Simulation summary

AlCo₂Ti (space group P4/mmm, #123) was studied in PBEsol+DMFT, where its γel equals 13.208 mJ/(mol K²).

S₂Sc₃ (space group R-3c, #167) was studied in r²SCAN, where its energy above the convex hull equals 97 meV/atom, its cohesive energy equals 5.20 eV/atom, its total density of states (TDOS) at EF equals 0.73 per eV per atom, its Sommerfeld constant without mass enhancement equals 8.65 mJ/(mol K²) and its D_calc equals 3.32 g/cm^3.

Within r²SCAN, Cu₂MgZr₂ (space group P4/mbm, #127) is found to have an energy above the convex hull of 16 meV/atom, a cohesive energy of 4.31 eV/atom, a total density of states (TDOS) at EF of 0.76 per eV per atom, a Sommerfeld constant without mass enhancement of 9.00 mJ/(mol K²) and a D_calc of 6.14 g/cm^3.

Pd₁₁SiSr (space group C2/m, #12) was studied in r²SCAN, where its energy above the convex hull equals 32 meV/atom, its cohesive energy equals 4.30 eV/atom, its total density of states (TDOS) at EF equals 0.89 per eV per atom, its Sommerfeld constant without mass enhancement equals 27.2 mJ/(mol K²) and its D_calc equals 9.99 g/cm^3.

Al₄Cu₃GaSr₂ (space group P-4m2, #115) was studied in r²SCAN, where its energy above the convex hull equals 98 meV/atom, its cohesive energy equals 3.53 eV/atom, its total density of states (TDOS) at EF equals 0.42 per eV per atom, its Sommerfeld constant without mass enhancement equals 9.9 mJ/(mol K²) and its D_calc equals 4.62 g/cm^3.

Al₄CuGa₂La (space group P4/mmm, #123) was studied in r²SCAN, where its energy above the convex hull equals 0.0 meV/atom, its cohesive energy equals 3.93 eV/atom, its total density of states (TDOS) at EF equals 0.24 per eV per atom, its Sommerfeld constant without mass enhancement equals 4.40 mJ/(mol K²) and its D_calc equals 5.05 g/cm^3.

α-Ba₂F₈Zr was studied in r²SCAN, where its heat capacity Cv at 50 K equals 59 J/(mol K), its heat capacity Cv at 100 K equals 128 J/(mol K), its heat capacity Cv at 200 K equals 207 J/(mol K), its heat capacity Cv at 298 K equals 239 J/(mol K), its heat capacity Cv at 600 K equals 264 J/(mol K) and its heat capacity Cv at 1000 K equals 271 J/(mol K).

Within r²SCAN, Ag₂ScZn₂ (space group Cm, #8) is found to have an energy above the convex hull of 67 meV/atom, a cohesive energy of 2.74 eV/atom, a total density of states (TDOS) at EF of 0.29 per eV per atom, a Sommerfeld constant without mass enhancement of 3.40 mJ/(mol K²) and a D_calc of 7.79 g/cm^3.

AgLa₄Ni₈PtSb₆ (space group I-42m, #121) was studied in PBEsol+DMFT, where its γel equals 36.22 mJ/(mol K²).

dimanganese phosphide (Mn₂P) (space group I4/mcm, #140) was studied in PBEsol+DMFT, where its γel equals 14.910 mJ/(mol K²). In the lab, Mn2P (P-62m) shows a Sommerfeld coefficient of 23.7 mJ/(mol K²) (by adiabatic calorimetry).

Within r²SCAN, ScTaPt6 (space group P4/mmm) is found to have an energy above the convex hull of 6 meV/atom, a cohesive energy of 6.71 eV/atom, a total density of states (TDOS) at EF of 0.10 per eV per atom, a Sommerfeld constant without mass enhancement of 1.76 mJ/(mol K²), a D_calc of 18.45 g/cm^3 and a formation enthalpy with spin-orbit coupling of -0.929 eV/atom.

AgIn₅S₈ (space group F-43m, #216) (element: Ag, at: L) was studied in r2SCAN, harmonic, where its ratio of the frequencies just above and just below the lowest phonon gap in r2SCAN (1 for a gapless spectrum) equals 1.07, its zero-point energy (r2SCAN) equals 34.5 meV/atom, its r²SCAN-calculated S_vib at 298 K equals 465 J/(mol K), its lowest phonon wavenumber at q = L (r2SCAN meta-GGA, < 0 if imaginary) equals 34 cm⁻¹, its average vibrational frequency of Ag (r2SCAN) equals 82 cm⁻¹ and its Ag-sublattice mean force constant at the r2SCAN level equals 57 N/m.